Computed values

Task: estimate the PBEsol result for WMoN (I-4m2).
Answer: crystal density 13.74 g/cm^3, average nearest-neighbor distance 2.086 Å, lattice parameter a 4.228 Å, unit-cell edge length c 7.943 Å and average distance from the W site to its 3 nearest neighbors 2.100 Å

Task: estimate the PBEsol+DMFT at 600 K with a fixed double counting result for Mn2Pd3As (P-3m1) (double counting: fixed, kelvin: 600).
Answer: magnetic-ion contribution to the states at the poorer edge of the DMFT gap (0 if there is no gap or a wide band sets it) 0.0 % and DMFT average long-lived local moment per Mn atom 4.1 Bohr magnetons

Task: estimate the PBEsol result for NiAs-type SnCu (P63/mmc) (+2% uniaxial strain along [0001], other dimensions held).
Answer: bulk resistivity × MFP, basal plane 8.580 10⁻¹⁶ Ω m², ρ × λ parallel to the c axis 10.27 10⁻¹⁶ Ω m², strain energy 3.583 meV atom⁻¹ and stress along the uniaxial loading direction (positive for tension) 3.051 GPa

Q: What does HSE06 give for Hf2N2Po (P-3m1)?
A: The computed energy gap is 0.00 eV.

Task: estimate the PET-OMAD result for LiSrPd (P4/nmm).
Answer: thermal pressure coefficient at 300 K from a machine-learning potential 2.05 MPa/K

Q: What does SevenNet-l3i5 (machine-learned potential) give for VNb2CN2 (P-6m2)?
A: The lowest zone-centre optic mode frequency (negative when imaginary) is -94.52 cm⁻¹.

Task: estimate the r2SCAN result for LiPt2Zn (P4/mmm).
Answer: crystal density 14.43 g/cm^3, E_compound − E_competing phases 41 meV atom⁻¹, cohesion energy 4.21 eV/atom and total DOS at the Fermi energy 0.27 per eV per atom

Q: What does PBEsol give for Be5Pt (F-43m)?
A: The computed direct band gap is 0.762 eV.

Task: estimate the r2SCAN result for HgBC4N4 (R-3).
Answer: cell volume per atom 33.0 A^3/atom
In experiments on HgBC4N4 (Pbcm), the volume is 17.37 Å³/atom (diffraction).

Q: What does r2SCAN give for half-Heusler LiCdSb?
A: The crystal density is 5.36 g/cm^3 and the cohesion energy is 2.21 eV/atom.

Task: estimate the r2SCAN result for LiLuW2O8 (I-4).
Answer: net spin moment 0.00 μB/atom

Q: What does HSE06 give for scheelite SrWO4 (I41/a)?
A: The computed direct band gap is 6.05 eV.

Q: What does r2SCAN give for PdPtGa (Pnma)?
A: The ⟨σ_abs⟩/V over the 700–1350 nm band for a small sphere in H₂O is 4.6 μm² per μm³ and the ⟨σ_abs⟩/V over the 400–700 nm band for a small sphere in H₂O is 18.0 μm² per μm³.

Task: estimate the PW91 result for MgCuP (P6_3/mmc) (remark: doubtful: it includes the strain energy of another functional's geometry).
Answer: formation energy -0.40 eV/atom

Q: What does r2SCAN give for La4O4TeSe2 (Amm2)?
A: The cell volume per atom is 22.1 A^3/atom.

Task: estimate the PBEsol result for rock-salt NaCl (Fm-3m) (remark: without LO-TO splitting).
Answer: highest-frequency Γ mode without LO–TO splitting 171 cm⁻¹
In experiments on NaCl (Fm-3m), the highest zone-centre phonon is 164 cm⁻¹ (film, far-infrared transmission).

Q: What does HSE06 give for PbIF (lead fluoroiodide) (Pnma)?
A: The computed direct band gap is 3.82 eV.

Q: What does GLLB-SC give for ScInAlN3 (P3m1) ((0001)-plane biaxial strain: +1%)?
A: The computed energy gap is 3.51 eV.

Task: estimate the PBE result for Mn3Co3BeB2 (P-6).
Answer: cell volume per atom 9.6 A^3/atom

Task: estimate the r2SCAN result for AcTeBr (P2_1/c).
Answer: computed Kane energy EP of the lowest direct interband transition 0.14 eV

Q: What does PBEsol give for MgAlPO5 (P2_1/c)?
A: The computed direct band gap is 5.173 eV.

Q: What does a learned potential, at 300 K with vibrations, on a structure that the potential relaxed and DFT didn't give for LaNbO4 (lanthanum niobate) (I4_1/amd)?
A: The volume at 300 K from a machine-learned potential including vibrational effects is 16.38 A^3/atom.
As measured, LaNbO4 (C2/c) has a volume of 13.95 Å³/atom (diffraction).

Q: What does GW (G₀W₀@PBE) give for epsilon-FeSi (P213) (remark: doubtful: the step to a band edge, which was taken from another method's bands, may not hold here)?
A: The computed energy gap is 0.18 eV.
As measured, FeSi (P213) has a band gap of 0.06 eV (electrical transport).

Task: estimate the r2SCAN result for ScAlH6 (R-3).
Answer: net spin moment 0.00 μB/atom

Q: What does rev-vdW-DF2 give for hcp Re (P63/mmc) (at 2.5 GPa)?
A: The cell volume per atom is 14.7 A^3/atom.
When Re (P63/mmc) at ambient pressure is measured, the volume is 14.71 Å³/atom (diffraction).

Q: What does r2SCAN give for Cu6GaAl (Pmm2)?
A: The computed energy gap is 0.00 eV.

Q: What does HSE06 give for Ag2GaSe2I (I-4m2)?
A: The computed direct band gap is 0.99 eV.

Q: What does PET-OMat-S (machine-learned potential) give for NbCuRhAl (P4mm)?
A: The elastic constant C44 is 113.8 GPa, the Poisson's ratio (Voigt–Reuss–Hill average) is 0.293, the speed of sound (longitudinal, polycrystalline) is 5.765 km s⁻¹, the shear sound speed (polycrystalline) is 3.116 km s⁻¹ and the elastic-constant Debye temperature TD is 425.0 K.

Q: What does LDA+U give for BaCuSF (barium copper sulfur fluoride) (P4/nmm)?
A: The electron effective mass m* is 0.48 mₑ.

Q: What does r²SCAN+rVV10 give for Zr5RuSb2 (I4/mcm)?
A: The net transport spin polarization along the majority-spin direction is 0.0 %, the rms Fermi velocity is 2.31 10⁵ m/s, the ħω_p (minimum over directions) is 2.30 eV, the ρλ is 20.8 10⁻¹⁶ Ω m², the ρ × λ (best axis) is 16.3 10⁻¹⁶ Ω m² and the ρ × λ (worst-case axis) is 24.1 10⁻¹⁶ Ω m².

Task: estimate the HSE06 result for Li3Mn2SnAs (P4mm).
Answer: computed direct band gap 1.07 eV and crystal density 4.22 g/cm^3

Task: estimate the PET-OMAD-S (machine-learned potential) result for CsCl-type ruthenium aluminide.
Answer: cell volume per atom 13.2 A^3/atom
Experiment gives it a volume of 13.39 Å³/atom (diffraction).